First-principles data

Within HSE06, monoclinic K₂Al₂O₃F₂ (space group C2/m) is found to have a theoretical smallest direct band-gap energy E_g,dir of 5.83 eV and a bandgap calculated with spin–orbit coupling (SOC) of 5.83 eV.

Within r2SCAN-L, tetragonal Tl₄PbTe₃ (space group I4/mcm) is found to have a theoretical smallest direct band-gap energy E_g,dir of 0.51 eV. In experiments on it, the band gap is 0.19 eV (tetragonal, single crystal, ellipsometry / UV-vis diffuse reflectance).

rhombohedral BaHf(BO₃)₂ (space group R3̄c) was studied in HSE06, where its theoretical smallest direct band-gap energy E_g,dir equals 6.59 eV, its bandgap calculated with spin–orbit coupling (SOC) equals 6.58 eV and its theoretical E_g^dir (with SOC) equals 6.58 eV.

Within HSE06, triclinic Sr₈MgMn₆O₂₀ (space group P1) is found to have a theoretical smallest direct band-gap energy E_g,dir of 2.84 eV.

Within HSE06, tetragonal CsTl₂MnCl₅ (space group I4/mcm) is found to have a theoretical smallest direct band-gap energy E_g,dir of 4.32 eV and a bandgap calculated with spin–orbit coupling (SOC) of 4.09 eV.

triclinic Ge₇Si₉ (space group P1) was studied in HSE06, where its theoretical smallest direct band-gap energy E_g,dir equals 1.10 eV and its bandgap calculated with spin–orbit coupling (SOC) equals 1.00 eV.

rhombohedral SrFeTi(PO₄)₃ (space group R3c) was studied in HSE06, where its theoretical smallest direct band-gap energy E_g,dir equals 4.05 eV.

Within HSE06, Cs2HgTiS4 (space group Fddd) is found to have a theoretical smallest direct band-gap energy E_g,dir of 3.61 eV, a bandgap calculated with spin–orbit coupling (SOC) of 3.46 eV and a theoretical E_g^dir (with SOC) of 3.61 eV.

Ag2MgSnS4 (space group I-4) was studied in HSE06, where its theoretical smallest direct band-gap energy E_g,dir equals 1.93 eV, its bandgap calculated with spin–orbit coupling (SOC) equals 1.92 eV and its theoretical E_g^dir (with SOC) equals 1.92 eV.

hexagonal ZnWN₂ (space group P6₃mc) was studied in GW (G0W0@HSE06), where its theoretical smallest direct band-gap energy E_g,dir equals 2.00 eV, its quasiparticle residue at the top of the valence band equals 0.80 and its QP renormalization factor Z_CBM equals 0.81.

Within HSE06, BaCaOsO6 (space group P312) is found to have a theoretical smallest direct band-gap energy E_g,dir of 2.46 eV, a bandgap calculated with spin–orbit coupling (SOC) of 2.38 eV and a theoretical E_g^dir (with SOC) of 2.38 eV.

triclinic C₁₁H₁₀N₄O₃S₂ (space group P1̄) was studied in HSE06, where its theoretical smallest direct band-gap energy E_g,dir equals 3.45 eV and its bandgap calculated with spin–orbit coupling (SOC) equals 3.45 eV.

Within r2SCANh, monoclinic Ba₇Mo₄O₁₉ (space group C2/m) is found to have a theoretical smallest direct band-gap energy E_g,dir of 3.41 eV, a bandgap calculated with spin–orbit coupling (SOC) of 3.35 eV, a density of 6.20 g/cc and a formation energy ΔE_cp relative to the most competing phases of 6 meV per atom.

Within HSE06, tetragonal AmCmV₂O₈ (space group I4̄m2) is found to have a theoretical smallest direct band-gap energy E_g,dir of 3.13 eV.

3R β-cuprous thiocyanate was studied in HSE06, where its theoretical smallest direct band-gap energy E_g,dir equals 3.77 eV and its bandgap calculated with spin–orbit coupling (SOC) equals 3.36 eV. When CuSCN (R3m) is measured, the band gap is 3.6 eV (beta, hexagonal (rhombohedral), powder, UV-visible absorption). When CuSCN (rhombohedral beta-CuSCN, R3m) is measured, the smallest direct gap is 3.84 eV (film, UV-vis absorption).

Within HSE06, Li3BaSrNbN4 (space group Cc) is found to have a theoretical smallest direct band-gap energy E_g,dir of 3.30 eV, a bandgap calculated with spin–orbit coupling (SOC) of 3.19 eV, a density of 4.39 g/cc and a formation energy ΔE_cp relative to the most competing phases of 11 meV per atom.

Within HSE06, rhombohedral GaAl₃O₆ (space group R3̄) is found to have a theoretical smallest direct band-gap energy E_g,dir of 6.93 eV and a bandgap calculated with spin–orbit coupling (SOC) of 6.88 eV. Experimentally, GaAl3O6 (alloy, R-3c) has a band gap of 7.88 eV (film, XPS energy-loss onset).

Within HSE06, monoclinic Rb₂NpPuS₄ (space group P2/m) is found to have a theoretical smallest direct band-gap energy E_g,dir of 1.46 eV.

CaCo2Mn4O12 (space group C2) was studied in HSE06, where its theoretical smallest direct band-gap energy E_g,dir equals 3.52 eV.

cubic magnesium dodecaboride (space group Fm3̄m) was studied in r2SCAN, where its theoretical smallest direct band-gap energy E_g,dir equals 1.51 eV.

orthorhombic Ba₄PCl₅ (space group Immm) was studied in HSE06, where its theoretical smallest direct band-gap energy E_g,dir equals 2.38 eV and its bandgap calculated with spin–orbit coupling (SOC) equals 2.33 eV.

Within LAK, rhombohedral RbTbSe₂ (space group R3̄m) (remark: 4f levels left out) is found to have a theoretical smallest direct band-gap energy E_g,dir of 3.21 eV.

Within HSE06, trigonal SrCaAg₂As₂ (space group P3̄m1) is found to have a theoretical smallest direct band-gap energy E_g,dir of 0.34 eV, a bandgap calculated with spin–orbit coupling (SOC) of 0.28 eV and a theoretical E_g^dir (with SOC) of 0.28 eV.

Li2HfI6 (space group R-3) was studied in HSE06+D3, where its theoretical smallest direct band-gap energy E_g,dir equals 2.98 eV, its bandgap calculated with spin–orbit coupling (SOC) equals 2.46 eV, its density equals 5.58 g/cc and its formation energy ΔE_cp relative to the most competing phases equals -31 meV per atom.

monoclinic CsLiCeS₃ (space group P2₁/m) was studied in HSE06, where its theoretical smallest direct band-gap energy E_g,dir equals 2.33 eV and its bandgap calculated with spin–orbit coupling (SOC) equals 2.14 eV.

tetragonal CsRbCa₂P₂ (space group P4mm) was studied in HSE06, where its theoretical smallest direct band-gap energy E_g,dir equals 2.65 eV and its bandgap calculated with spin–orbit coupling (SOC) equals 2.32 eV.

Within HSE06, rhombohedral In₃V₂F₉ (space group R3̄c) is found to have a theoretical smallest direct band-gap energy E_g,dir of 3.35 eV.

cubic RaHfO₃ (space group Pm3̄m) was studied in HSE06, where its theoretical smallest direct band-gap energy E_g,dir equals 5.25 eV.

Within HSE06, triclinic C₄H₈CuO₆ (space group P1̄) is found to have a theoretical smallest direct band-gap energy E_g,dir of 4.19 eV.

rhombohedral Na₅Sc₂Sb₃Se₁₀ (space group R3̄m) (non-spin-polarized) was studied in r2SCAN+rVV10, where its theoretical smallest direct band-gap energy E_g,dir equals 1.36 eV.

hexagonal zirconium(IV) oxide (space group P6̄2m) was studied in r2SCAN, where its theoretical smallest direct band-gap energy E_g,dir equals 2.29 eV. In the lab, ZrO2 (monoclinic, P21/c) shows a smallest direct gap of 5.3 eV (electron energy loss spectroscopy).

Sr3Ti4O11 (space group Cmmm) was studied in HSE06, where its theoretical smallest direct band-gap energy E_g,dir equals 3.46 eV.